Calculated properties

At the r²SCAN level, Ag2GaBSe4 (I-4) shows a max. EO coefficient rij of 4.37 pm/V, a maximum electro-optic figure of merit n³r of 97.7 pm/V and a maximum n³r/ε with ε along the applied field of 9.06 pm/V.
At the r²SCAN level, germanium(IV) nitride (I-43d) shows a max. EO coefficient rij of 1.23 pm/V, a maximum electro-optic figure of merit n³r of 15.1 pm/V, a maximum n³r/ε with ε along the applied field of 1.36 pm/V and a refraction index of 2.303. In the lab, Ge3N4 (Fd-3m) shows a refractive index of 2.4 (Brillouin scattering combined with laser ultrasonics).
At the r²SCAN level, ordered In0.125Al0.875N (Cm) shows a max. EO coefficient rij of 2.01 pm/V, a maximum electro-optic figure of merit n³r of 19.9 pm/V and a maximum n³r/ε with ε along the applied field of 2.10 pm/V.
According to r²SCAN, ZrAsO4 (Cm) has a max. EO coefficient rij of 4.50 pm/V, a maximum electro-optic figure of merit n³r of 30.7 pm/V and a maximum n³r/ε with ε along the applied field of 3.25 pm/V.
At the r2SCAN and r2SCAN+rVV10 level, GaPSe2S2 (P222) shows a max. EO coefficient rij of 1.88 pm/V, a maximum electro-optic figure of merit n³r of 18.5 pm/V and a maximum n³r/ε with ε along the applied field of 2.74 pm/V.
At the r²SCAN level, Sr4LaO(BO3)3 (Cm) shows a max. EO coefficient rij of 2.29 pm/V, a maximum electro-optic figure of merit n³r of 12.0 pm/V and a maximum n³r/ε with ε along the applied field of 1.13 pm/V.
According to r2SCAN and r2SCAN+rVV10, CuInSiTe4 (I-4) has a max. EO coefficient rij of 6.28 pm/V, a maximum electro-optic figure of merit n³r of 192 pm/V and a maximum n³r/ε with ε along the applied field of 16.3 pm/V.